hybrid DFT (HSE06) run on ZnBe2Se3 in No. 9, beryllium interstitial finished: (2+/+) CTL above the VBM = 2.55 eV, (2+/+) CTL below the CBM = 0.98 eV, (-/2-) CTL above the VBM = 2.81 eV, (-/2-) CTL below the CBM = 0.73 eV
DFT (r2SCAN) run on Eu2AlTiO6 in No. 14 finished: average partial charge on europium by Bader partitioning = 1.88 e, average partial charge on aluminum by Bader partitioning = 2.59 e, average partial charge on titanium by Bader partitioning = 2.32 e, average partial charge on oxygen by Bader partitioning = -1.45 e
hybrid DFT (HSE06) run on (31-42) Sr3In(BO3)3 surface in No. 148, terminated by SrO (out of Sr3B3O5) over O, O, Sr2B3O4 (out of Sr3B3O5) and 2 O, from the bulk band edges finished: CBM depth below vacuum = 1.14 eV
DFT (r2SCAN) run on V3Sb2S6 in No. 193 finished: net spin moment = 0.00 μB per atom
DFT (r2SCAN) run on danburite (CaSi2B2O8) finished: highest phonon frequency ω_max = 1214 1/cm, frequency of the uppermost LO branch as q → 0 = 1214 1/cm, mean phonon frequency = 584 1/cm, TD derived from the average phonon frequency = 1120 K, largest frequency gap in the phonon band structure = 0 1/cm, energy of zero-point lattice vibrations = 108.6 meV per atom; vs experiment: Debye temperature = 723 K (single crystal, from elastic constants, mean sound speed from measured single-crystal elastic constants)
DFT (r2SCAN) run on C15 TiFe2 in No. 227 finished: volume per atom = 13.3 Å3/atom; vs experiment: TiFe2 (P63/mmc): volume = 12.89 Å³/atom (diffraction)
r²SCAN+U shifted to the HSE06 gap run on Co2Ge3O8 in C2/m finished: direct-transition absorption onset at α = 1 × 10⁴ cm⁻¹ = 4.53 eV, calculated offset of the absorption onset above the band gap = 0.80 eV, direct-transition absorption onset at α = 10 × 10⁴ cm⁻¹ = 5.55 eV, absorption coefficient at 589 nm from direct transitions = 0.00 per μm, ideal solar cell efficiency for a 0.5 μm thick absorber with direct absorption only = 0.0 %
r²SCAN with HSE06 band edges run on PbZrO3 in Pbam, interstitial O, in the growth that favours it most (remark: From another starting structure this defect rearranged the whole cell, so a lower form exists, its energies are upper limits, and its levels may be wrong) finished: formation energy at the VBM for charge state +1 = 1.62 eV, formation energy at the VBM for charge state 0 = 1.83 eV, formation energy at the VBM for charge state -2 = 4.56 eV
r²SCAN with HSE06 band edges run on Mg2CdO3 in No. 164, iron substitutional on magnesium, at the chemical potential limit most favorable to the defect finished: formation energy at the VBM for charge state +2 = -3.24 eV, formation energy at the VBM for charge state +1 = -2.35 eV
SevenNet-0 (machine-learned potential) run on Ta3Nb3Zn2 in R-3, 2 + 2 superlattice finished: incompressibility = 169 GPa
DFT (r2SCAN) run on CaAu2Si in No. 63 (remark: metallic, and in good metals electrons carry most of the heat) finished: Pugh ratio (K/G) = 3.57, vl = 3.63 km s⁻¹, transverse wave speed cT = 1.64 km s⁻¹, Debye velocity = 1.85 km s⁻¹, characteristic Debye temperature Θ = 200 K, minimum lattice thermal conductivity κ_min = 0.51 W/(m·K)
r²SCAN+rVV10 run on MnH2Se2 in No. 12 finished: net spin moment = 0.60 μB per atom
r²SCAN+rVV10 run on YMg3AsP2 in P63/mmc finished: formation energy from the elements = -0.87 eV atom⁻¹
HSE06 with spin-orbit coupling run on BiCuOTe in No. 129 finished: calculated energy band gap = 0.19 eV; vs experiment: optical gap = 0.4 eV (optical absorption)
DFT (r2SCAN) run on WC-type TaAs finished: reflectivity (450 nm) = 45 %, reflectivity (550 nm) = 49 %, reflectivity (633 nm) = 51 %, reflectivity (650 nm) = 51 %
r²SCAN+rVV10 with HSE06 band edges run on cubic CdS(111)A deposited on hexagonal CaAgP(10-10) finished: VBM of CdS relative to CaAgP = -1.99 eV, CBM of CdS relative to CaAgP = -0.02 eV